1. tetragonal Sr2SnO4 in P42/ncm, No. 138: r²SCAN theoretical band gap 3.6 eV; vs experimental value: Sr2SnO4 (Cmce): optical gap 4.6 eV (roughly, at an unstated temperature, by optical absorption)
2. tetragonal Ag6GeSO8 in I41/amd, No. 141, +0.5% biaxial strain parallel to (001): HSE06 theoretical band gap 0.8 eV